Computed values

When Fe₂SbTe (P6̄m2) is calculated with DFT (r2SCAN), the maximum magnetic moment on an individual atom is 2.70 μ_B, the saturation magnetization is 0.00 T, the modulus of the electron spin polarization P(E_F) is 0.00 % and the lowest energy among non-FM spin configurations, referenced to FM is -59 meV per magnetic atom.

When Co3S4 (Fd-3m) is calculated with DFT (r2SCAN), the maximum magnetic moment on an individual atom is 2.02 μ_B, the saturation magnetization is 0.00 T and the lowest energy among non-FM spin configurations, referenced to FM is -123 meV per magnetic atom.

We ran hybrid DFT (HSE06) on F₆NaNiTl (P3̄1c) (remark: the magnetic order is undecided) and found that its maximum magnetic moment on an individual atom is 1.76 μ_B, its saturation magnetization is 0.18 T and its lowest energy among non-FM spin configurations, referenced to FM is 0.0 meV per magnetic atom.

When CuGaO₄Sc (R3m) is calculated with r2SCAN+U (remark: the magnetic order is undecided), the maximum magnetic moment on an individual atom is 0.73 μ_B, the saturation magnetization is 0.15 T and the lowest energy among non-FM spin configurations, referenced to FM is 0.0 meV per magnetic atom.

We ran DFT (r2SCAN) on perovskite GeMnO₃ and found that its maximum magnetic moment on an individual atom is 4.14 μ_B, its saturation magnetization is 0.00 T and its lowest energy among non-FM spin configurations, referenced to FM is -29 meV per magnetic atom. Experimentally, GeMnO3 (orthopyroxene (enstatite type), Pbca) has an ordered moment of 4.27 μB (for Mn, 1.1 K, second Mn sublattice, neutron diffraction).

We ran DFT (r2SCAN) on CaCo₂Cu₂ (I4/mmm) and found that its maximum magnetic moment on an individual atom is 1.83 μ_B, its saturation magnetization is 0.52 T, its modulus of the electron spin polarization P(E_F) is 47 % and its lowest energy among non-FM spin configurations, referenced to FM is 14 meV per magnetic atom.

We ran DFT (r2SCAN) on AlFe₄Mo₄Si₃ (Pm) and found that its maximum magnetic moment on an individual atom is 2.51 μ_B, its saturation magnetization is 0.00 T, its modulus of the electron spin polarization P(E_F) is 0.00 % and its lowest energy among non-FM spin configurations, referenced to FM is -38.5 meV per magnetic atom.

We ran r2SCAN+U+rVV10 on MgMoF6 (R-3) (remark: the magnetic order is undecided) and found that its maximum magnetic moment on an individual atom is 1.13 μ_B, its saturation magnetization is 0.23 T and its lowest energy among non-FM spin configurations, referenced to FM is 0.0 meV per magnetic atom.

When gupeiite (Fe₃Si) is calculated with DFT (r2SCAN), the maximum magnetic moment on an individual atom is 2.65 μ_B, the saturation magnetization is 1.72 T and the lowest energy among non-FM spin configurations, referenced to FM is 78 meV per magnetic atom. As measured, Fe3Si (Fm-3m) has an ordered moment of 2.3 μB (D03, for Fe, B site, approximate, neutron diffraction) and a saturation magnetisation of 1.24 T.

When K₂NiO₃ (C2/c) is calculated with DFT (r2SCAN), the maximum magnetic moment on an individual atom is 1.10 μ_B and the saturation magnetization is 0.00 T.

When Mo₂Si₃Ti₃ (Amm2) is calculated with r2SCAN+rVV10 (remark: the magnetic order is undecided), the maximum magnetic moment on an individual atom is 0.13 μ_B, the saturation magnetization is 0.04 T and the modulus of the electron spin polarization P(E_F) is 3 %.

When BaPd6O8 (Fm-3m) is calculated with DFT (r2SCAN) (remark: the magnetic order is undecided), the maximum magnetic moment on an individual atom is 0.12 μ_B, the saturation magnetization is 0.09 T and the modulus of the electron spin polarization P(E_F) is 52 %.

When triclinic CuO₄W (P1̄) is calculated with r2SCAN+U, the maximum magnetic moment on an individual atom is 0.73 μ_B, the saturation magnetization is 0.00 T and the lowest energy among non-FM spin configurations, referenced to FM is -9 meV per magnetic atom. Experiment gives it an ordered moment of 0.67 μB (triclinic cuproscheelite, for Cu).

When HO₂V (Pc) is calculated with r2SCAN+U, the maximum magnetic moment on an individual atom is 1.50 μ_B, the saturation magnetization is 0.00 T and the lowest energy among non-FM spin configurations, referenced to FM is -13 meV per magnetic atom.

When CoIrTi₄ (P3m1) is calculated with DFT (r2SCAN) (remark: the magnetic order is undecided), the maximum magnetic moment on an individual atom is 1.38 μ_B, the saturation magnetization is 0.25 T, the modulus of the electron spin polarization P(E_F) is 59 % and the lowest energy among non-FM spin configurations, referenced to FM is -1 meV per magnetic atom.

We ran DFT (r2SCAN) on Bi₂In₃O₈ (C2/m) (remark: the magnetic order is undecided) and found that its maximum magnetic moment on an individual atom is 0.10 μ_B, its saturation magnetization is 0.04 T and its modulus of the electron spin polarization P(E_F) is 18 %.